La2RhPd3In2 (P3m1) / DFT-r2SCAN / V/N: 21.8 Å³ per atom
InAl2S3 (C2/m) / PET-OMat-S+D3(BJ) (machine-learned potential) / V/N: 23.3 Å³ per atom
TiZrGe (P4/nmm) / PET-MAD-S 1.6 (machine-learned potential) / V/N: 18.6 Å³ per atom
SbP$_3$ (R3, rhombohedral) / DFT-r2SCAN / V/N: 23.0 Å³ per atom
CaTiO(PO4) (C2/c) / r²SCAN+U / V/N: 11.8 Å³ per atom
FeLuSi (Pnma, orthorhombic) / DFT-HSE06 / V/N: 15.7 Å³ per atom
RuTi$_3$ (Pm$\bar{3}$n, cubic) / PET-OMAD-S (machine-learned potential) / V/N: 15.2 Å³ per atom
SnZnNa$_2$Cl$_6$ (R3, rhombohedral) / DFT-PBEsol / V/N: 24.5 Å³ per atom
Pt$_2$MoTi (Cmcm, orthorhombic) / DFT-r2SCAN / V/N: 15.2 Å³ per atom
Th2Mn2Si2C (C2/m) / DFT-r2SCAN / V/N: 18.1 Å³ per atom
ordered W$_{0.875}$Mo$_{0.125}$ (Im$\bar{3}$m, cubic) / DFT-r2SCAN / V/N: 15.9 Å³ per atom
ordered InAs$_{0.4}$Sb$_{0.6}$ (R3m, rhombohedral), (11$\bar{2}$0) in-plane biaxial strain of +0.75% / r²SCAN+D4 / V/N: 32.4 Å³ per atom
C4H3N3 (Pc) / r²SCAN+rVV10 / V/N: 10.2 Å³ per atom [experiment: volume = 10.74 Å³/atom (158 K, diffraction)]
CdLiCsBr$_4$ (P2$_1$/m, monoclinic) / r²SCAN+rVV10 / V/N: 32.1 Å³ per atom
silicon monotelluride (P$\bar{3}$m1, trigonal) / r²SCAN+rVV10 / V/N: 25.8 Å³ per atom
zirconium diselenide (R$\bar{3}$m, rhombohedral) / DFT (LDA) / V/N: 24.7 Å³ per atom
Al$_4$InBa$_2$Ge$_3$ (P$\bar{4}$m2, tetragonal) / DFT-r2SCAN / V/N: 24.0 Å³ per atom
AuPtNi (I4mm, tetragonal) / DFT-r2SCAN / V/N: 14.6 Å³ per atom
chalcopyrite silver aluminum sulfide / DFT-HSE06 / V/N: 21.4 Å³ per atom [experiment: volume = 20.80 Å³/atom (diffraction)]
AgCu$_2$Ba$_8$ (C2/m, monoclinic) / DFT-r2SCAN / V/N: 52.0 Å³ per atom
CdAl4As4S (R3m), +0.5% biaxial strain in the (10-10) plane / SevenNet-l3i5 (machine-learned potential) / V/N: 24.1 Å³ per atom
RbBa2P5O15 (Pc) / vdW-DF-cx / V/N: 15.0 Å³ per atom [experiment: volume = 14.94 Å³/atom (173 K, diffraction)]
tantalum (Im$\bar{3}$m, cubic) / DFT-r2SCAN / V/N: 18.1 Å³ per atom [experiment: volume = 18.06 Å³/atom (diffraction)]
ZnRu$_2$Nb (Fm$\bar{3}$m, cubic) / DFT-r2SCAN / V/N: 14.5 Å³ per atom
CBr4 (C2/c), at 8 GPa / HSE06+D3 / V/N: 21.5 Å³ per atom
AlNi$_5$Mn (P4/mmm, tetragonal) / SevenNet-l3i5 (machine-learned potential) (remark: not the ground state) / V/N: 12.0 Å³ per atom
RuZrTe (F$\bar{4}$3m, cubic) / DFT-PBEsol / V/N: 20.4 Å³ per atom
Ru$_2$VSi (P4/mmm, tetragonal) / DFT (LDA) / V/N: 12.4 Å³ per atom
UIn$_2$O$_6$ (P321, trigonal) / DFT-r2SCAN / V/N: 13.4 Å³ per atom
Rh$_6$WNb (P$\bar{3}$m1, trigonal) / DFT-PBEsol / V/N: 14.0 Å³ per atom
BiCu$_2$LaO$_2$Te$_2$ (Cmm2, orthorhombic), P4mm configuration / DFT-r2SCAN / V/N: 20.1 Å³ per atom
CsCl-type thallium bromide / r²SCAN+rVV10 / V/N: 30.7 Å³ per atom [experiment: volume = 31.52 Å³/atom (diffraction)]